compound & space group & case & theory & remark & result & experiment \\
\hline
CaNbO4 (calcium niobium oxide) & P-1 & mobile electrons & r2SCAN+SOC & - & Seebeck coefficient at 300 K (doping 1e+18 per cm³) -683 μV/K; Seebeck coefficient at 300 K (doping 1e+19 per cm³) -485 μV/K; Seebeck coefficient at 300 K (doping 1e+20 per cm³) -289 μV/K; Seebeck coefficient at 300 K (doping 1e+21 per cm³) -108 μV/K & - \\
CaMg5Se6 (calcium magnesium selenide) & C2/m & neutral Ca antisite on the Mg site (site 2 of 3), 36 atoms per supercell & BEEF-vdW & - & theoretical widest gap near the Fermi level 2.456 eV; theoretical gap between filled and empty levels 2.456 eV & - \\
Zr5Sn3O (zirconium tin oxide) & P6_3/mcm & - & r2SCAN meta-GGA & - & interband ε2 (3 eV) 14; interband ε2 (5 eV) 9.8 & - \\
WFe2Ir & P4/mmm & - & r2SCAN meta-GGA & - & field gradient Vzz (W) 2.91 ×10²¹ V/m²; field gradient's asymmetry (W) 0.00; field gradient Vzz (Fe) 3.25 ×10²¹ V/m²; field gradient's asymmetry (Fe) 0.44 & - \\
NaNb3O8 & Pmmn & - & r2SCAN meta-GGA & - & volume 14.2 Å³/atom & volume = 14.05 Å³/atom (diffraction) \\
BiGaTe (bismuth gallium telluride) & Cm & - & r2SCAN+rVV10 & - & electrons per atom (filled shells, Ga 4p) 1.9; electrons per atom (filled shells, Te 5s) 1.7; band centre from the valence band top (filled shells, Te 5s) -11.00 eV; electrons per atom (filled shells, Te 5p) 4.2; band centre from the valence band top (filled shells, Te 5p) -2.59 eV & - \\
BaCuCl3 (barium copper chloride) & P2_1/c & - & r2SCAN+rVV10 & - & field gradient Vzz (Ba) 5.60 ×10²¹ V/m²; field gradient's asymmetry (Ba) 0.33; quadrupole coupling size (Ba) 32.0 MHz; highest NQR line (Ba) 16.3 MHz; field gradient Vzz (Cu) 10.5 ×10²¹ V/m²; field gradient's asymmetry (Cu) 0.08 & - \\
La4TeS3 & P63/mmc & - & r2SCAN+rVV10 & - & mean Bader charge (La) 1.54 e; mean Bader charge (Te) -1.35 e; mean Bader charge (S) -1.60 e & - \\
Nb2MoSe6 (niobium molybdenum selenide) & C2/m & 2D form, 1L & v2-sregTM & - & density of states within about 0.2 eV of the Fermi level 0.339 states/eV per atom & - \\
CoAl(110) [Pm-3m]/La2O3(110) [Ia-3] & - & - & r2SCAN+rVV10 & this method failed a lab check: work of separation & work of separation 1.40 J/m² & - \\
AuCu3-type TbTl3 & - & - & r2SCAN meta-GGA & - & absorption of a small sphere in water (400 to 700 nm) 16 μm²/μm³; absorption of a small sphere in water (700 to 1350 nm) 2.9 μm²/μm³ & - \\
intermetallic MgHf2Pd3 & P-3m1 & - & r2SCAN meta-GGA & - & field gradient Vzz (Mg) 0.26 ×10²¹ V/m²; field gradient's asymmetry (Mg) 0.00; quadrupole coupling size (Mg) 1.23 MHz; highest NQR line (Mg) 0.369 MHz & - \\